CuAgCdSnS4 (I-4, No. 82) was studied in vdW-DF-cx, where its VRH shear modulus G equals 15.86 GPa, its isotropic Young's modulus in the Voigt–Reuss–Hill (VRH) scheme equals 44.20 GPa, its highest Γ-point phonon frequency of the simulation cell equals 324.5 cm⁻¹, its mixing enthalpy with respect to I-42m Cu2CdSnS4 and I-42m Ag2CdSnS4 equals -2.082 meV per atom, its ν (Hill average) equals 0.393 and its v_L (polycrystal) equals 4.304 km s⁻¹. Within r2SCAN+rVV10, FrHCl2 (Immm, No. 71) is found to have a ΔE(VB1–VB2) of 0.06 eV. C on Si's site next to N on Si's site in diamond cubic Si (Fd-3m) was studied in HSE06 hybrid DFT, where its association energy ((C_Si–N_Si)⁰ formed from C_Si⁰ + N_Si⁰, energy released on pairing) equals 0.56 eV and its association energy ((C_Si–N_Si)⁻ formed from C_Si⁰ + N_Si⁻, energy released on pairing) equals 0.91 eV. Within r2SCAN+rVV10, Cs2AgBr2F2 (Cmce, No. 64) is found to have a calculated bandgap energy of 0.8 eV. germanium monosulfide(101) (P4/nmm, No. 129) (terminated by S over Ge, from the bulk band edges) was studied in HSE06 hybrid DFT, where its surface ionisation energy equals 5.1 eV. In the lab, GeS (orthorhombic (GeS-type, Pnma)) shows a surface ionisation energy of 5.7 eV (photoemission). K3FeAs2 (Ibam, No. 72) was studied in r2SCAN+rVV10, where its As 4p orbital occupancy per atom equals 4.5 and its band center ε_4p − E_VBM of occupied As states equals -1.80 eV. CdHg4SSe4 (Imm2, No. 44) was studied in DFT (PBEsol), where its atomic volume equals 28 Å³ per atom. LaRh5SbP2 (P4/mmm, No. 123) was studied in r2SCAN meta-GGA, where its elastic stiffness constant C11 equals 225 GPa, its elastic stiffness constant C12 equals 140 GPa, its elastic stiffness constant C13 equals 113 GPa, its elastic stiffness constant C33 equals 245 GPa, its elastic stiffness constant C44 equals 3.6 GPa and its elastic stiffness constant C66 equals 102 GPa.